Calculated properties

Task: estimate the r2SCAN+rVV10 with HSE06 band edges result for the W(100)/single-layer ZrSe₂ contact (remark: this method failed a lab check: a barrier's change between two contacts, against spectra).
Answer: Ec − EF at the interface 0.356 eV and EF − Ev at the interface 0.687 eV

Q: What does DFT-r2SCAN give for ordered LiHf₀.₅Ti₀.₅PtGa [P4̄m2, no. 115]?
A: The NN Li–Ga separation is 2.62 angstrom, the NN Li–Ti separation is 2.62 angstrom, the NN Pt–Ga separation is 2.65 angstrom, the NN Ti–Pt separation is 2.65 angstrom and the NN Hf–Pt separation is 2.71 angstrom.

Task: estimate the r2SCAN+D4 result for orthorhombic samarium aluminate.
Answer: cell volume per atom 10 Å³ per atom
In experiments on SmAlO3 (Pnma), the volume is 10.46 Å³/atom (diffraction).

Q: What does DFT-r2SCAN give for CsCdRhF₆ [Imma, no. 74]?
A: The theoretical VBM–CBM gap is 1.5 eV.

Task: estimate the DFT-r2SCAN result for Ta₂Ru₅Si [Pbam, no. 55].
Answer: DOS at the Fermi level 0.51 per eV per atom

Task: estimate the DFT-r2SCAN result for Mg₆In₅Bi [Immm, no. 71].
Answer: In 5s PDOS per atom integrated over occupied states 1.5, normalized first moment of the occupied In 5s projected density of states about EF -5.36 eV, In 5p PDOS per atom integrated over occupied states 2.7, normalized first moment of the occupied In 5p projected density of states about EF -2.98 eV, Bi 6s PDOS per atom integrated over occupied states 1.9 and normalized first moment of the occupied Bi 6s projected density of states about EF -11.18 eV

Task: estimate the DFT-HSE06 result for KNpV₂O₈ [C2/m, no. 12].
Answer: theoretical VBM–CBM gap 2.8 eV

Task: estimate the r2SCAN shifted to the HSE06 gap result for Mg₄VN₄ [P1̄, no. 2].
Answer: theoretical absorption onset energy minus bandgap 0.04 eV, photon energy at which the direct absorption coefficient reaches 10 μm⁻¹ 0.54 eV, coefficient of direct absorption for 589 nm light 12 per μm and ideal solar cell efficiency η (thickness L = 0.5 μm, direct absorption) 11.3 %

Q: What does DFT-r2SCAN give for YbBi2O4Cl [P4/mmm] (remark: without LO-TO splitting)?
A: The highest optical phonon frequency at Γ is 552 cm⁻¹.

Task: estimate the DFT-HSE06 result for C₆H₆CuN₈O₄ (101̄) [P2₁/c, no. 14] (terminated by OH over N, from the bulk band edges).
Answer: surface EA 3.1 eV

Task: estimate the DFT-r2SCAN result for CaYNb₂O₇ [Imma, no. 74].
Answer: total magnetic moment per atom 0.0 μ_B/atom

Task: estimate the DFT-r2SCAN result for SmRhH₆ [R3̄m, no. 166] (remark: 4f levels left out).
Answer: energy above the convex hull 0.0 meV atom⁻¹ and density ρ 6.29 g/cc